We ran r2SCAN on Hf₄Rh₅Pt (space group C2/m, #12) and found that its average volume per atom is 16.5 Å³ per atom.
We ran r2SCAN on Mg₃Pt₂Au (space group P4/mmm, #123) and found that its interband part of Im ε(ω) at a photon energy of 0.5 eV is 117, its interband part of Im ε(ω) at a photon energy of 0.75 eV is 53, its interband part of Im ε(ω) at a photon energy of 1 eV is 34, its interband part of Im ε(ω) at a photon energy of 1.25 eV is 21, its interband part of Im ε(ω) at a photon energy of 1.5 eV is 17 and its interband part of Im ε(ω) at a photon energy of 2 eV is 14.
We ran r2SCAN+U on TlHgFeF6 (space group P-31c) and found that its average volume per atom is 18.0 Å³ per atom.
We ran SevenNet-0 (machine-learned potential) on Zr₄TiNbN₆ (space group P3m1, #156) and found that its bulk modulus B is 263 GPa.
When HfMn₃CuZn (space group R3m, #160) is calculated with r2SCAN, the lowest optical-branch frequency at the BZ center (negative for an imaginary mode) is 124.0 1/cm.
When Zr₂CoNi (space group P1̄, #2) is calculated with r2SCAN, the maximum spin moment within an atomic sphere is 0.64 μ_B.
We ran r2SCAN+rVV10 on RbLaSeS (space group R3m, #160) and found that its Se 4p-band center vs. VBM (occupied states) is -0.83 eV, its sulfur 3p occupation number per atom is 4.9 and its S 3p-band center vs. VBM (occupied states) is -1.24 eV.
When a Cl-for-N substitution in a-AlN (mean value for the sites sampled) is calculated with HSE06 (remark: this method failed its lab check in oxides; a learned potential made the glass; the carrier often lies away from the defect), the transition level ε(2+/+) measured from the VBM is 2.39 eV, the transition level ε(2+/+) measured down from the CBM is 1.12 eV, the transition level ε(+/0) measured from the VBM is 2.22 eV and the transition level ε(+/0) measured down from the CBM is 1.30 eV.
We ran PBEsol on Co₂Al₂GaSi (space group Imma, #74) (remark: without LO-TO splitting) and found that its ω_max(Γ) is 400 1/cm.
When Ba₃Sr₂In₃ (space group Immm, #71) is calculated with r2SCAN, the bulk modulus B is 19 GPa.
When AlGeO3 (space group P-31m) (at 300 K) is calculated with r2SCAN, the κL is 45 W m⁻¹ K⁻¹, the lattice thermal conductivity κ_pure of isotopically pure material is 46 W m⁻¹ K⁻¹, the lattice thermal conductivity at a crystallite size of 100 nm is 17 W m⁻¹ K⁻¹, the phonon thermal diffusivity Dph is 19 mm²/s, the CV per unit volume is 2.40 MJ/(m³ K) and the anharmonic phonon linewidth as a percentage of phonon frequency (weighted by heat capacity) is 0.59.
We ran r2SCAN on HfPt₂Al₃ (space group Pmc2₁, #26) and found that its unscreened Drude plasma frequency ħω_p is 3.45 eV, its minimum unscreened plasma energy over polarizations is 3.02 eV, its lowest volume plasmon energy Ep is 18.07 eV, its plasmonic quality factor −ε1/ε2 at 633 nm is 0.07, its opaque-surface solar absorptance α_sol is 39 % and its light transmittance τv of a 10 nm layer is 21 %.
When CuCoIrO₆ (space group P1̄, #2) is calculated with r2SCAN+U, the N(EF) including spin-orbit coupling is 0.44 per eV per atom.
We ran HSE06 on Sc2O2Se (space group Fddd) and found that its computed direct band gap is 2.96 eV and its computed SOC-corrected band gap is 2.92 eV.
When SrFe2O5 (space group Pmc21) is calculated with r2SCAN+U, the ρ is 4.04 g/cm^3, the formation energy with respect to competing phases is 276 meV atom⁻¹ and the N(EF) is 0.19 per eV per atom.
We ran r2SCAN+rVV10 on BaCuCrTe₃ (space group P2₁/m, #11) (T/K = 300) and found that its median phonon group velocity (heat-carrying modes, κ_max direction) is 1.3 km/s and its median phonon scattering time for heat-carrying modes in the direction of best heat conduction is 9.7 ps.
When unstrained TiGe2 (Fddd) is measured, the volume is 15.97 Å³/atom (diffraction). We ran PBEsol on TiSi2-type TiGe₂ (uniaxial [010] strain of -3%) and found that its average volume per atom is 15.1 Å³ per atom.
We ran r2SCAN+U on wolframite NiWO₄ (T/K = 300) and found that its ω at 50% κph accumulation is 70 1/cm and its ω at 90% κph accumulation is 227 1/cm.
When CsSrPrBr₆ (space group P3̄1c, #163) is calculated with r2SCAN+rVV10 (remark: 4f levels left out), the formation energy relative to the convex hull is 74 meV atom⁻¹ and the ρ is 3.63 g/cm^3.
When CuMn₃Fe₈O₁₆ (space group R3m, #160) is calculated with r2SCAN+U, the average volume of copper atoms by Bader partitioning is 11.5 Å³, the average volume of manganese atoms by Bader partitioning is 11.5 Å³, the average volume of iron atoms by Bader partitioning is 7.6 Å³ and the average volume of oxygen atoms by Bader partitioning is 12.6 Å³.
We ran r2SCAN+rVV10 on Li(H₂SO₄)₃(HSO₄) (space group P1, #1) and found that its principal component of the electric field gradient at the lithium site is -0.056 ×10²¹ V/m², its EFG asymmetry (Li) is 0.52, its absolute value of the nuclear quadrupole coupling constant of lithium is 0.054 MHz and its highest pure quadrupole resonance frequency of lithium is 0.028 MHz.
We ran PBEsol on Ge2Si7C (space group Imm2) and found that its enthalpy of formation is 0.21 eV atom⁻¹.
We ran SevenNet-l3i5+D3(BJ) (machine-learned potential) on 1T-PtS2 (space group P-3m1) (+1.5% shear strain between [1-100] and [0001]) and found that its strain energy is 0.358 meV atom⁻¹ and its shear stress component is 0.424 GPa.
We ran r2SCANh on Au₂Bi₃ (space group P6₃/mmc, #194) and found that its net spin moment is 0.00 Bohr magnetons per atom.
When the (111) surface plane of B2 ScRu (terminated by a half layer of Ru, with Sc beneath) is calculated with r2SCAN, the directionally averaged tensile surface stress is 2.1 N/m.
When TiNbB2 (space group Amm2) is calculated with r2SCAN, the average volume of titanium atoms by Bader partitioning is 9.3 Å³, the average volume of niobium atoms by Bader partitioning is 13.8 Å³ and the average volume of boron atoms by Bader partitioning is 10.4 Å³.
We ran r2SCAN on Al₂CTe (space group P4̄m2, #115) and found that its N(E) within ~0.2 eV of EF is 0.158 states/eV per atom and its Fermi-surface average of vF is 3.686 10⁵ m/s.
When the (100) surface of CaFeCoC2 (space group I-4m2) (5.1 Å film) is calculated with HSE06 (remark: doubtful: it includes the strain energy of another functional's geometry), the γ_surf is 2.05 J m-2.
We ran HSE06 on K₂LiMgCl₅ (space group Cmc2₁, #36) and found that its computed E_gap is 6.31 eV.
When TaPt5 (space group Cmmm) is calculated with r2SCAN, the DOS(EF) is 0.68 per eV per atom.
When Li₃AuO₃ (space group P4₂/mnm, #136) is calculated with r2SCAN shifted to the HSE06 gap, the photon energy hν at the 1 per micron onset of direct absorption is 3.82 eV, the computed offset of the absorption onset above the band gap is 0.22 eV, the photon energy hν at the 10 per micron onset of direct absorption is 3.90 eV, the direct absorption coefficient at 589 nm is 0.00 per μm and the maximum theoretical PV efficiency for a 0.5-micrometer-thick absorber (direct absorption only) is 0.2 %.
When conduction electrons in As₂P (space group C2/m, #12) is calculated with HSE06 + spin-orbit coupling, the 300 K Seebeck coefficient when doped to 1e+18 carriers per cubic centimeter is -453 μV/K, the 300 K Seebeck coefficient when doped to 1e+19 carriers per cubic centimeter is -275 μV/K, the 300 K Seebeck coefficient when doped to 1e+20 carriers per cubic centimeter is -133 μV/K and the 300 K Seebeck coefficient when doped to 1e+21 carriers per cubic centimeter is -39 μV/K.